DFT results

According to r²SCAN with HSE06 band edges, the strontium self-interstitial in strontium hydroxide (Sr(OH)₂) (Pnma) (remark: further charges may be stable) has an unpaired electron number in the q = +2 state of 0.00, an unpaired electron number in the q = +1 state of 1 and an unpaired electron number in the q = 0 state of 0.00.

According to r2SCAN, RaLaMgRuO₆ (I4̄) has a number of 2p electrons per oxygen atom in filled states of 5.0 and a band center ε_2p − E_VBM of occupied O states of -2.67 eV.

At the r²SCAN+SOC level, C₁₀H₄N₂S₂ (P1̄) shows a band gap Eg including spin-orbit coupling (r2SCAN) of 1.81 eV.

According to r²SCAN with HSE06 band edges, a gadolinium-for-zirconium substitution in zircon (ZrSiO₄) (remark: further charges may be stable) has a zero-phonon line (ZPL) for electron capture at q = 0 of 5.64 eV, a relaxation energy for electron capture in charge state 0 of 1.02 eV, an average vibrational quantum for electron capture by a centre of charge 0 of 75 meV, a HR factor S, lower limit (e⁻ capture, charge state 0) of 13.7, a classical barrier height Eb for radiationless electron capture at defect charge 0 of 5.21 eV and a PL peak position for radiative electron capture by the 0 charge state of 4.62 eV.

At the r²SCAN+U level, Ga₂CrVO₆ (R3) shows an average spin moment per Cr atom including induced moments of 3 Bohr magnetons and an average spin moment per V atom including induced moments of 2 Bohr magnetons.

At the r²SCAN+D3(BJ)-ATM level, copper (Cu) (Fm3̄m) (+2% axial strain in the [001] direction) shows a volume per atom of 11 A^3/atom. Experiment gives unstrained Cu (Fm-3m) a volume of 11.81 Å³/atom (diffraction).

According to r2SCAN, Sr₄Ta₂O₉ (P6₃/m) has a principal component of the electric field gradient at the tantalum site of 21.3 ×10²¹ V/m², a tantalum electric field gradient (EFG) asymmetry parameter of 0.00, an unsigned quadrupole coupling constant (QCC) of Ta of 1635 MHz and a highest Ta NQR frequency of 350 MHz.

According to r²SCAN+U, Cu3Mg16O19 (P1) (remark: the magnetic order is undecided) has a largest site-resolved magnetic moment of 0.72 Bohr magnetons and a magnetization of 0.10 T.

At the PBEsol level, the (100) Ga₅N₂P₃ surface (Imm2) (5.4-Å-thick slab) shows a surface ionization potential (IP) of 5.2 eV.

According to r²SCAN with HSE06 band edges, a lanthanum-on-gallium antisite defect in NaLaGa₄S₈ (Fddd) (32h site at (0.09, 0.3, 0.25)) has a (+/0) level relative to the valence band maximum of 1.08 eV and a (+/0) level's depth below the conduction band minimum of 2.15 eV.

According to r2SCAN, LaMgN3 (P-1) (remark: metallic, and in good metals electrons carry most of the heat) has a ratio of bulk to shear moduli (K/G) of 1.47, a longitudinal sound velocity vL of 5.72 km/s, a shear-wave speed cs of 3.41 km/s, a Debye-averaged speed of sound of 3.78 km/s, a Debye temperature (ΘD) of 470 K and a κ_min of 1.2 W/m-K.

At the r2SCAN level, Y₃Ru₂Ge₂ (Pbcm) shows a density of states at the Fermi level of 0.40 per eV per atom.

According to SevenNet-l3i5 (machine-learned potential), TiMoNiAu (P4mm) (remark: without LO-TO splitting) has a top zone-centre optical mode of 227 1/cm.

At the HSE06 level, titanium hopping between interstitial positions in zinc-blende gallium(III) phosphide (singly positive, unpaired electrons: 3) shows a barrier to long-range migration in 3D of 1.82 eV.

At the r2SCAN level, Mg₂Rh₃Sb (Cmmm) shows a density of states at the Fermi level of 0.40 per eV per atom.

According to r2SCAN, Sc2NiRh3 (R-3m) has a number of 3d electrons per scandium atom in filled states of 1.8, a scandium 3d band centre (filled states only, Fermi level at zero) of -2.41 eV, a number of 3d electrons per nickel atom in filled states of 8.8, a nickel 3d band centre (filled states only, Fermi level at zero) of -2.06 eV, a number of 4d electrons per rhodium atom in filled states of 8.4 and a rhodium 4d band centre (filled states only, Fermi level at zero) of -2.92 eV.

At the HSE06 level, Bi_Sb at the InAs/GaSb(001) interface (impurity sheet density 1.33×10¹⁴ cm⁻²) shows a segregation energy from bulk GaSb of 0.00 eV and a change in band lineup (InAs minus GaSb) of 0.00 eV.

According to HSE06, Ba₃Sc₄O₉ (R3̄) has a theoretical band-gap energy of 5.2 eV.

According to r²SCAN+rVV10, SrGa₅Sb₃ (P4̄3m) has a bulk modulus B0 of 46 GPa.

At the r²SCAN with HSE06 band edges level, As on S's site in Li4P2S6 (P-3m1) (site 6i at 0.23 0.77 0.24) shows a zero-phonon line (ZPL) for electron capture at q = 0 of 1.92 eV, a relaxation energy for electron capture in charge state 0 of 0.59 eV, an average vibrational quantum for electron capture by a centre of charge 0 of 48 meV, a HR factor S, lower limit (e⁻ capture, charge state 0) of 12.2, a classical barrier height Eb for radiationless electron capture at defect charge 0 of 0.75 eV and a PL peak position for radiative electron capture by the 0 charge state of 1.33 eV.

At the r²SCAN+rVV10 level, non-crystalline Al₀.₄₆La₀.₃₆Hf₀.₁₈Ox (remark: a learned potential made the glass) shows a specific heat capacity in the harmonic approximation at 100 K of 0.165 J/(g K), a specific heat capacity in the harmonic approximation at 150 K of 0.247 J/(g K), a specific heat capacity in the harmonic approximation at 200 K of 0.311 J/(g K), a specific heat capacity in the harmonic approximation at 250 K of 0.361 J/(g K), a specific heat capacity in the harmonic approximation at 300 K of 0.398 J/(g K) and a specific heat capacity in the harmonic approximation at 400 K of 0.446 J/(g K).

At the rVV10 level, IrSeBr (Pmmn) shows a volume per atom of 24 A^3/atom.

At the PBEsol level, Fe₂IrZn (P4/mmm) shows a formation enthalpy of 0.0 eV/atom.

According to r2SCAN, Sc₂HfPd₃ (Cmmm) has a real part of the dielectric constant at a wavelength of 633 nm of -5.3 and an ε″(633 nm) of 7.0.